Simulation summary

Cd7S3Te4 [R3m] by r²SCAN => computed band gap E_g 0.41 eV
CeAcTaN4 [Cmcm] by HSE06 => computed band gap E_g 1.28 eV
SrSbO2Br [Cmcm] by HSE06 => computed band gap E_g 3.95 eV
NaCl-type strontium oxide by PBEsol+D3(BJ) => computed band gap E_g 3.26 eV; vs observed: band gap = 5.7 eV